| Crystal | Symmetry | Case | Method | Result | experimental value |
|---|---|---|---|---|---|
| Mg1 O5 Ru2 | No. 31 | - | PET-OMat, harmonic, at constant volume, on a structure that the potential relaxed and DFT didn't | constant-volume heat capacity CV at 298 K (MLIP, harmonic approximation) 147.2 J/(mol K) | - |
| Hg2 Mg1 S3 | No. 44 | - | r2SCAN+rVV10 | isochoric molar heat capacity at 50 K 52.8 J/(mol K); isochoric molar heat capacity at 100 K 87.6 J/(mol K); isochoric molar heat capacity at 200 K 124.8 J/(mol K); isochoric molar heat capacity at 298 K 137.4 J/(mol K); isochoric molar heat capacity at 600 K 146.4 J/(mol K); isochoric molar heat capacity at 1000 K 148.2 J/(mol K) | - |
| Pd5Ge2 | C2/c | - | r2SCAN, harmonic, at constant volume | harmonic vibrational heat capacity at 298 K calculated with r2SCAN 167.3 J/(mol K) | - |
| Al4 Co3 Fe1 | No. 123 | - | DFT (r2SCAN) | energy above the ground-state hull 9 meV/atom; cohesive energy (E_coh) 4.61 eV atom⁻¹; D(EF) 0.22 per eV per atom; bare linear specific-heat coefficient γb 4.16 mJ/(mol K²); crystallographic density Dx 6.06 g/cm^3 | - |
| Ta4NbCN4 | P3m1 | - | PBEsol+DMFT | γ 6.23 mJ/(mol K²) | - |
| Al6 Cu5 Y3 | No. 59 | - | DFT (r2SCAN) | energy above the ground-state hull 43 meV/atom; cohesive energy (E_coh) 4.26 eV atom⁻¹; D(EF) 0.36 per eV per atom; bare linear specific-heat coefficient γb 11.8 mJ/(mol K²); crystallographic density Dx 5.18 g/cm^3 | - |
| Ac2NI2Cl | Ibam | - | r2SCAN+rVV10 | S_vib at 50 K 46.2 J/(mol K); S_vib at 100 K 106.8 J/(mol K); S_vib at 200 K 189.6 J/(mol K); S_vib at 298 K 243.6 J/(mol K); S_vib at 600 K 343.8 J/(mol K); S_vib at 1000 K 419.4 J/(mol K) | - |
| Eu1 Pt1 Si1 | No. 198 | - | DFT (r2SCAN) | isochoric molar heat capacity at 50 K 32.1 J/(mol K); isochoric molar heat capacity at 100 K 49.8 J/(mol K); isochoric molar heat capacity at 200 K 63.9 J/(mol K); isochoric molar heat capacity at 298 K 69.3 J/(mol K); isochoric molar heat capacity at 600 K 73.2 J/(mol K); isochoric molar heat capacity at 1000 K 74.4 J/(mol K) | - |
| Ba3LaY2Cu6O14 | Fmm2 | - | DFT (r2SCAN) | energy above the ground-state hull 13 meV/atom; cohesive energy (E_coh) 5.29 eV atom⁻¹; D(EF) 0.06 per eV per atom; bare linear specific-heat coefficient γb 3.6 mJ/(mol K²); crystallographic density Dx 6.50 g/cm^3 | - |
| Ca2 Ni1 Rh3 Sb4 | No. 115 | - | DFT (r2SCAN) | energy above the ground-state hull 62 meV/atom; cohesive energy (E_coh) 4.20 eV atom⁻¹; D(EF) 0.55 per eV per atom; bare linear specific-heat coefficient γb 12.9 mJ/(mol K²); crystallographic density Dx 7.36 g/cm^3; SOC-corrected formation energy -0.658 eV atom⁻¹ | - |
| Ga3 Mg2 V1 | No. 63 | - | DFT (r2SCAN) | energy above the ground-state hull 9 meV/atom; cohesive energy (E_coh) 2.99 eV atom⁻¹; D(EF) 0.38 per eV per atom; bare linear specific-heat coefficient γb 5.40 mJ/(mol K²); crystallographic density Dx 4.91 g/cm^3 | - |
| As1 S4 Ti1 | No. 10 | - | PBEsol+DMFT | γ 5.328 mJ/(mol K²) | - |
| La2 Si1 | No. 12 | - | DFT (r2SCAN) | energy above the ground-state hull 35 meV/atom; cohesive energy (E_coh) 4.74 eV atom⁻¹; D(EF) 0.33 per eV per atom; bare linear specific-heat coefficient γb 2.31 mJ/(mol K²); crystallographic density Dx 5.56 g/cm^3 | - |
| ordered Hg₀.₅Zn₀.₅Se₀.₅S₀.₅ | No. 160 | element: Hg | r2SCAN, harmonic | upper edge divided by lower edge of the lowest-frequency gap in the r2SCAN phonon spectrum (set to 1 without a gap) 1.14; zero-point vibrational energy (ZPVE) from the r2SCAN meta-GGA 28.0 meV/atom; r²SCAN-calculated S_vib at 298 K 80.4 J/(mol K); mercury phonon band centre ωav (r2SCAN) 58 1/cm; mercury mean force constant ⟨F⟩ calculated with r2SCAN 71 N/m; square root of the one-axis MSD of mercury atoms at 0 K calculated with the r²SCAN functional 0.0468 Å | - |
| Sc2VAl3 | R-3m | - | DFT (r2SCAN) | energy above the ground-state hull 0.0 meV/atom; cohesive energy (E_coh) 4.39 eV atom⁻¹; D(EF) 0.52 per eV per atom; bare linear specific-heat coefficient γb 7.38 mJ/(mol K²); crystallographic density Dx 3.38 g/cm^3 | - |
| Al3 Ge2 Ni1 Y3 | No. 189 | - | PBEsol+DMFT | γ 9.477 mJ/(mol K²) | - |
| Mn1 Ta1 Te2 | No. 64 | - | r2SCAN+rVV10 | energy above the ground-state hull 145 meV/atom; cohesive energy (E_coh) 4.53 eV atom⁻¹; D(EF) 0.32 per eV per atom; bare linear specific-heat coefficient γb 3.00 mJ/(mol K²); crystallographic density Dx 8.44 g/cm^3; SOC-corrected formation energy -0.323 eV atom⁻¹ | - |
| Cu2 Hf3 | No. 139 | - | DFT (r2SCAN) | energy above the ground-state hull 73 meV/atom; cohesive energy (E_coh) 5.47 eV atom⁻¹; D(EF) 0.66 per eV per atom; bare linear specific-heat coefficient γb 7.75 mJ/(mol K²); crystallographic density Dx 12.37 g/cm^3; SOC-corrected formation energy -0.092 eV atom⁻¹ | - |
| Ge1 Te1 Ti1 | No. 129 | - | r2SCAN+rVV10 | energy above the ground-state hull 0.0 meV/atom; cohesive energy (E_coh) 4.47 eV atom⁻¹; D(EF) 0.25 per eV per atom; bare linear specific-heat coefficient γb 1.77 mJ/(mol K²); crystallographic density Dx 6.62 g/cm^3; SOC-corrected formation energy -0.643 eV atom⁻¹ | - |
| In2 Pt1 Y6 | No. 189 | - | DFT (r2SCAN) | energy above the ground-state hull 14 meV/atom; cohesive energy (E_coh) 4.58 eV atom⁻¹; D(EF) 0.66 per eV per atom; bare linear specific-heat coefficient γb 14.04 mJ/(mol K²); crystallographic density Dx 6.25 g/cm^3; SOC-corrected formation energy -0.669 eV atom⁻¹ | - |
| In2 Ni1 Y1 | No. 63 | - | DFT (r2SCAN) | average atomic volume at 300 K 20.86 A^3/atom; crystal density (300 K) 7.51 g/cm^3; B_static 88 GPa; bulk modulus at 0 K 87 GPa; bulk modulus at 300 K 84 GPa; isobaric heat capacity at 300 K 99.6 J/(mol K) | volume = 20.52 Å³/atom (diffraction) |
| MgAuZn | Cmcm | - | DFT (r2SCAN) | energy above the ground-state hull 0.0 meV/atom; cohesive energy (E_coh) 2.62 eV atom⁻¹; D(EF) 0.29 per eV per atom; bare linear specific-heat coefficient γb 2.04 mJ/(mol K²); crystallographic density Dx 9.06 g/cm^3; SOC-corrected formation energy -0.438 eV atom⁻¹ | - |
| Ag1 Bi1 Ca1 | No. 194 | - | r2SCAN+rVV10 | energy above the ground-state hull 44 meV/atom; cohesive energy (E_coh) 3.25 eV atom⁻¹; D(EF) 0.04 per eV per atom; bare linear specific-heat coefficient γb 0.27 mJ/(mol K²); crystallographic density Dx 7.40 g/cm^3; SOC-corrected formation energy -0.584 eV atom⁻¹ | - |
| B27 titanium monosilicide (TiSi) | - | - | DFT (r2SCAN) | energy above the ground-state hull 0.0 meV/atom; cohesive energy (E_coh) 5.47 eV atom⁻¹; D(EF) 0.24 per eV per atom; bare linear specific-heat coefficient γb 1.16 mJ/(mol K²); crystallographic density Dx 4.28 g/cm^3 | density = 4.21 g/cm³ (X-ray) |
| Ru3 Si2 Y1 | No. 191 | - | DFT (r2SCAN) | energy above the ground-state hull 113 meV/atom; cohesive energy (E_coh) 6.09 eV atom⁻¹; D(EF) 0.59 per eV per atom; bare linear specific-heat coefficient γb 8.34 mJ/(mol K²); crystallographic density Dx 7.77 g/cm^3 | - |
| Fe3 Ni1 | No. 10 | - | DFT (r2SCAN) | energy above the ground-state hull 28 meV/atom; cohesive energy (E_coh) 4.70 eV atom⁻¹; D(EF) 0.59 per eV per atom; bare linear specific-heat coefficient γb 5.56 mJ/(mol K²); crystallographic density Dx 8.16 g/cm^3 | - |
| Ba1 Ir4 Sn6 | No. 121 | - | DFT (r2SCAN) | energy above the ground-state hull 0.0 meV/atom; cohesive energy (E_coh) 4.97 eV atom⁻¹; D(EF) 0.21 per eV per atom; bare linear specific-heat coefficient γb 5.4 mJ/(mol K²); crystallographic density Dx 10.97 g/cm^3; SOC-corrected formation energy -0.402 eV atom⁻¹ | - |
| Cu15Zn | P4/mmm | - | DFT (r2SCAN) | energy above the ground-state hull 1 meV/atom; cohesive energy (E_coh) 3.76 eV atom⁻¹; D(EF) 0.29 per eV per atom; bare linear specific-heat coefficient γb 10.7 mJ/(mol K²); crystallographic density Dx 9.15 g/cm^3 | - |
| Ru2 Si1 | No. 62 | - | DFT (r2SCAN) | S_vib at 50 K 4.2 J/(mol K); S_vib at 100 K 20.4 J/(mol K); S_vib at 200 K 53.7 J/(mol K); S_vib at 298 K 79.2 J/(mol K); S_vib at 600 K 128.4 J/(mol K); S_vib at 1000 K 165.9 J/(mol K) | - |
| Al2 Co1 Ti2 | No. 107 | - | PBEsol+DMFT | γ 11.360 mJ/(mol K²) | - |
| N1 Sn1 Ti2 | No. 194 | - | PBEsol+DMFT | γ 9.424 mJ/(mol K²) | - |
| B4 Ba1 Rh6 | No. 191 | - | first-order quasi-harmonic phonons in HSE06 (with r2SCAN's k-mesh correction) | average linear thermal expansion coefficient at 300 K (HSE06) 7.7 ×10⁻⁶ K⁻¹; mean αL (HSE06, 300–1000 K) 8.9 ×10⁻⁶ K⁻¹; HSE06 Grüneisen parameter γ at 300 K 1.76; isochoric temperature derivative of pressure at 300 K from the HSE06 hybrid functional 4.34 MPa/K; KR (300 K, HSE06) 183.9 GPa; specific heat at constant pressure at 300 K calculated with HSE06 235 J/(mol K) | - |